{"compound": "Li2PbGeO4", "space_group": "I-42m", "method": "DFT (r2SCAN)", "static k value": 34.6}
{"compound": "ordered Al0.75In0.25P", "space_group": "P-43m", "method": "DFT-PBE", "static k value": 11.2}
{"compound": "HfSiC2", "space_group": "P3m1", "method": "DFT-PBEsol", "static k value": 18.0}
{"compound": "GeSiN2O", "space_group": "Cm", "system": "(100)-plane biaxial strain: -2.25%", "method": "DFT-PBEsol", "static k value": 6.9}
{"compound": "La2MgO4", "space_group": "Cmce", "method": "DFT (LDA)", "static k value": 34.5}
{"compound": "cesium silver antimony chloride double perovskite", "space_group": "Fm-3m", "system": "(001)-plane biaxial strain: -1.5%", "method": "DFT-PBEsol", "static k value": 12.4}
{"compound": "Hg2SnBr6", "space_group": "P-1", "method": "r²SCAN+rVV10", "static k value": 15.3}
{"compound": "lanthanum yttrium oxide (LaYO3)", "space_group": "P3m1", "method": "DFT-PBEsol", "static k value": 21.9, "lab value": "LaYO3 (Pnma): static permittivity 29 (film, La2O3 and Y2O3 combined 1:1)"}
{"compound": "ordered Ga0.5Al0.5N", "space_group": "P3m1", "system": "(0001)-plane biaxial strain: +2.4%", "method": "DFT-PBEsol", "static k value": 10.0}
{"compound": "PtGeS", "space_group": "Pca21", "method": "DFT (r2SCAN)", "static k value": 20.8}
{"compound": "antifluorite lithium sulphide", "method": "DFT-PBE", "static k value": 7.7}
{"compound": "titanium sesquioxide (Ti2O3)", "space_group": "R-3m", "method": "DFT-PBE", "remark": "doubtful", "static k value": 7.8, "lab value": "Ti2O3 (corundum, R-3c): static permittivity 45 (approximate)"}
{"compound": "rorisite (CaClF)", "space_group": "P4/nmm", "method": "DFT (r2SCAN)", "static k value": 9.8}
{"compound": "Ga2BP3", "space_group": "P3m1", "method": "DFT-PBEsol", "remark": "doubtful", "static k value": 12.0}
{"compound": "LiLuO2", "space_group": "R-3m", "method": "DFT (r2SCAN)", "static k value": 38.1}
{"compound": "MoO2F2", "space_group": "Cc", "method": "DFT (r2SCAN)", "static k value": 6.6}
{"compound": "PbBi2Ta2O9", "space_group": "Fmm2", "method": "DFT (r2SCAN)", "static k value": 72.9, "lab value": "PbBi2Ta2O9 (orthorhombic, Cmc21): static permittivity 180 (ceramic, 298 K, approximate)"}
{"compound": "Na4Mg2Se3S", "space_group": "Fmm2", "method": "DFT-PBEsol", "static k value": 7.1}
{"compound": "Na3Th(PO4)(P2O7)", "space_group": "P-1", "method": "DFT (r2SCAN)", "static k value": 11.2}
{"compound": "table salt (NaCl)", "method": "DFT-PBE", "static k value": 6.2, "lab value": "static permittivity 5.62 (rock-salt)"}
{"compound": "Cs2LaLuS4", "space_group": "P-3m1", "method": "r²SCAN+rVV10", "static k value": 11.8}
{"compound": "RbI2O5F", "space_group": "Pc", "method": "r²SCAN+rVV10", "static k value": 8.2}
{"compound": "KY2CuS4", "space_group": "Cmcm", "method": "r²SCAN+rVV10", "static k value": 13.3}
{"compound": "rutile GeO2", "space_group": "P42/mnm", "system": "+2% uniaxial strain along [100], other dimensions held", "method": "DFT-PBEsol", "static k value": 14.9, "lab value": "unstrained GeO2 (P42/mnm): static permittivity 14.5 (single crystal, in the basal plane, infrared reflectance)"}
{"compound": "hexagonal lanthanum(III) oxide", "system": "(0001)-plane biaxial strain: -1.5%", "method": "DFT (r2SCAN)", "static k value": 24.3, "lab value": "unstrained La2O3 (hexagonal, P-3m1): static permittivity 30"}
{"compound": "NaNdTi2O6", "space_group": "Pmc2_1", "method": "DFT (r2SCAN)", "static k value": 75.4, "lab value": "Nd0.5Na0.5TiO3 (alloy, perovskite, Pnma): static permittivity 98 (ceramic, at microwave frequency)"}
{"compound": "NaBaBO3", "space_group": "C2/m", "method": "r²SCAN+rVV10", "static k value": 9.4}
{"compound": "K2TcH9", "space_group": "P-62m", "method": "DFT (r2SCAN)", "static k value": 7.5}
{"compound": "Mg2SiGeO6", "space_group": "R3", "method": "DFT-PBEsol", "static k value": 10.1}
{"compound": "lithium orthoniobate (Li3NbO4)", "space_group": "I-42m", "method": "DFT (r2SCAN)", "static k value": 6.3, "lab value": "Li3NbO4 (phase not stated): static permittivity 15.8 (ceramic, at microwave frequency, sintered at 930 °C for 2 h)"}
{"compound": "wurtzite AlP", "space_group": "P63mc", "system": "+3% uniaxial strain along [11-20]", "method": "DFT-PBEsol", "static k value": 10.8, "lab value": "unstrained AlP (F-43m): static permittivity 9.8 (compilation)"}
{"compound": "wurtzite zinc(II) sulfide", "system": "(11-20)-plane biaxial strain: -2.4%", "method": "DFT-PBE", "static k value": 8.9, "lab value": "unstrained ZnS (zincblende, F-43m): static permittivity 8.5"}